Computed values

1. CaMn2O4 (Ama2, no. 40): r2SCAN+U+rVV10 density 4.75 g/cm³; vs expt.: CaMn2O4 (marokite, Pbcm): density 4.64 g/cm³ (single crystal)
2. ordered Sn0.5Si0.5O2 (Pmn21, no. 31), biaxially strained by +1% in the (001) plane: PBE+D3 hole mass (harmonic mean over directions) 1.770 m_e
3. AuLuPbSe3 (Cmcm, no. 63): rev-vdW-DF2 energy of formation -0.89 eV/atom
4. HgMgTe3Zn (P3m1, no. 156): DFT (LDA) calculated smallest direct gap 0.397 eV
5. GaGe2Na5 (P21/m, no. 11): DFT-r2SCAN density 2.60 g/cm³, energy above competing phases -33 meV/atom, cohesive energy 2.19 eV/atom
6. CaH6IrRb (P3m1, no. 156), wavelength: 1064: at 1064 nm, r2SCAN carried to HSE06's gap by Miller's rule phase-matched effective d at 1064 nm in the best direction 3.19 pm/V, phase-matched d²/n³ at 1064 nm 1.81 pm²/V², powder's d at 1064 nm 2.66 pm/V, largest d for like polarisations at 1064 nm 3.79 pm/V
7. LaAsTe (P4/nmm): DFT-PBE volume 28.6 Å³/atom; vs expt.: LaAsTe (Pnma): volume 28.05 Å³/atom (153 K, diffraction)
8. BBeN2Na (Fmmm, no. 69): DFT-r2SCAN energy of formation -1.03 eV/atom